First-principles data

Formula	Space group	System	Functional	Remark	top zone-centre optical mode [cm-1]	measured
Au2In2SeS3	Cm	-	DFT (PBEsol)	without LO-TO splitting	337	-
Al2Se2Te	I41md	-	DFT (PBEsol)	without LO-TO splitting	427	-
Al2Ge4O11	P-1	-	r2SCAN+D3(BJ)	without LO-TO splitting	1060	-
AcHS	P63/mmc	-	r2SCAN meta-GGA	without LO-TO splitting	1059	-
WP2	C2/m	+3% uniaxial strain along [100]	DFT (PBEsol)	without LO-TO splitting	452	unstrained WP2 (C2/m): highest zone-centre phonon = 508 cm⁻¹ (single crystal, Raman scattering)
Ti5WIn2	I4/mmm	-	PET-OMat-S (machine-learned potential)	without LO-TO splitting	243	-
MnSbSe2Br	Pnma	-	r2SCAN+rVV10	without LO-TO splitting	226	-
Nb3SeS5	R3	-	rVV10	without LO-TO splitting	367	-
Cs2GeCl5I	I4mm	+1.5% biaxial strain in the (110) plane	r2SCAN+D3(BJ)	without LO-TO splitting	298	-
ZrPtAg	I4mm	-	DFT (PBEsol)	without LO-TO splitting	212	-
NaFe(SeO4)2	C2/m	-	r2SCAN+U	without LO-TO splitting	987	-
L12 NbRh3	-	-	PET-OMat-S (machine-learned potential)	without LO-TO splitting	206	-
LiIrSe2	P-3m1	-	PET-OMat-S (machine-learned potential)	without LO-TO splitting	292	-
Cu2ZnSiS2Se2	Fmm2	at 6 GPa	SevenNet-l3i5 (machine-learned potential)	without LO-TO splitting	477	-
CrZrNbO6	P42nm	-	r2SCAN+U	without LO-TO splitting	811	-
SrAg5	P6/mmm	on the lattice of SrMg5	DFT-LDA	without LO-TO splitting	114	-
ordered Sr0.5Ca0.5Br	R-3m	-	vdW-DF2	without LO-TO splitting	151	-
IrCu2Te6	P-31m	-	SevenNet-0 (machine-learned potential)	without LO-TO splitting	154	-
HfZn3	Pm-3m	-	DFT (PBEsol)	without LO-TO splitting	195	-
MgPd3Au2	P-3m1	on the lattice of MgPd3Cu2	DFT (PBEsol)	without LO-TO splitting	323	-
Ag2CdSiSe4	I-42m	+1% uniaxial strain along [001], other dimensions held	DFT (PBEsol)	without LO-TO splitting	396	-
SnPb3SSe3	I4mm	-	MACE-MPA-0 (machine-learned potential)	without LO-TO splitting	186	-
Ta2W3Ru4	P-3m1	-	PET-OMat-S (machine-learned potential)	without LO-TO splitting	193	-
C2F6O3	P-1	at 1.5 GPa	PET-OMat-S+D3(BJ) (machine-learned potential)	without LO-TO splitting	1232	-